Reported measurements

CaIn2 (CaIn2 type, P63/mmc, 6 atoms per cell) by measurement -> volume of the conventional unit cell 161 Å³
K (Im-3m, 2 atoms per cell) by measurement -> volume of the conventional unit cell 153 Å³
Ba2InPaO6 (Fm-3m, Z = 4, X-ray powder camera) by measurement -> volume of the conventional unit cell 635 Å³
HgBa2Ca2Cu3O8 (tetragonal, P4/mmm, 16 atoms per cell, Tc 110 K) by measurement -> volume of the conventional unit cell 235 Å³
As2PdO6 (P-31m, 9 atoms per cell, 290 K, X-ray powder diffraction) by measurement -> volume of the conventional unit cell 94 Å³
C5H10P2O7N2 (P-1, Z = 2, 298 K, diffraction) by measurement -> volume of the conventional unit cell 475 Å³